{"formula": "alpha-Bi2O3", "sg": "No. 14", "experiment": "cohesive energy = 1735.6 kJ/mol (298 K, standard enthalpy of atomisation), density = 9.39 g/cm³ (α), formation enthalpy = -574 kJ/mol (monoclinic, 298 K)", "xc": "r2SCAN", "hull distance [meV atom⁻¹]": 0.0, "energy of cohesion [eV per atom]": 3.90, "mass per unit volume [g/cm³]": 9.27, "formation energy per atom including spin-orbit coupling [eV per atom]": -1.111}
{"formula": "vanadium palladium germanide (VPdGe)", "sg": "No. 62", "case": "double counting: fixed, bands: pbesol, kelvin: 600", "xc": "PBEsol+DMFT at 600 K with a fixed double counting, paramagnetic", "DMFT gap in the paramagnetic phase [eV]": 0.0, "DMFT mass enhancement": 2.77, "Sommerfeld parameter γ per f.u. in dynamical mean-field theory (DMFT) [mJ/(mol K²)]": 21.0, "DMFT long-time local moment along one axis in the paramagnetic state, maximum over sites [μ_B]": 1.51, "maximum root-mean-square z component of the instantaneous local moment in DMFT [μ_B]": 2.42}
{"formula": "Ba2Si5O12", "sg": "P213", "xc": "r2SCAN0", "theoretical bandgap energy [eV]": 7.92}
{"formula": "Ta-Rh-Al compound TaRh4Al5", "sg": "No. 123", "xc": "r2SCAN", "B0 [GPa]": 202}
{"formula": "zinc tungsten oxide (ZnWO4)", "sg": "No. 13", "xc": "HSE06", "theoretical bandgap energy [eV]": 4.41}
{"formula": "Rh3Ga2Al", "sg": "P4/mmm", "case": "on the lattice of Co3Ga2Al", "xc": "PET-OMat-S (machine-learned potential)", "lowest zone-centre optic mode frequency (negative when imaginary) [cm-1]": 132.2}
{"formula": "(1 1 0)-oriented Ni surface", "sg": "No. 225", "case": "terminated by Ni over Ni", "xc": "r2SCAN", "outward displacement of the outermost Ni atoms relative to the slab centre [angstrom]": -0.09}
{"formula": "scandium iron phosphide (ScFe2P2)", "sg": "No. 139", "xc": "r2SCAN", "Sc 3d contribution to N(EF) in states per eV per Sc atom": 0.48, "Fe 3d contribution to N(EF) in states per eV per Fe atom": 0.68, "P 3p contribution to N(EF) in states per eV per P atom": 0.10}
{"formula": "NbRh", "sg": "P4/mmm", "experiment": "volume = 15.38 Å³/atom (diffraction)", "xc": "PET-OMat-S (machine-learned potential)", "atomic volume [Å³/atom]": 16.0}
{"formula": "Sc-Co-Pd-Cu compound Sc4CoPdCu2", "sg": "No. 166", "xc": "r2SCAN", "ωp [eV]": 3.31, "r.m.s. Fermi speed [×10⁵ m/s]": 3.38, "λ × ρ0 [×10⁻¹⁶ Ω m²]": 15.9, "minimum plasma energy ħω_p [eV]": 2.70, "maximum plasma energy ħω_p [eV]": 3.58, "best-axis ρλ [×10⁻¹⁶ Ω m²]": 13.7}
{"formula": "TiBrClI2", "sg": "Cmmm", "case": "2 + 2 superlattice", "xc": "rev-vdW-DF2", "enthalpy of formation [eV per atom]": -1.31}
{"formula": "indium aluminum oxide (In3AlO6)", "sg": "No. 148", "case": "pH: 7", "xc": "a Pourbaix diagram (r2SCAN, with tabulated energies of ions and oxides)", "aqueous decomposition free energy ΔG_pbx at 1.23 V and pH 7 [eV per atom]": 0.06, "dissolved plus gaseous atom fraction on an O- and H-free basis (pH = 7, E = 1.23 V) [%]": 0.00, "volume of oxygen-bearing solid decomposition products relative to the original volume at 1.23 V and pH 7": 2.0}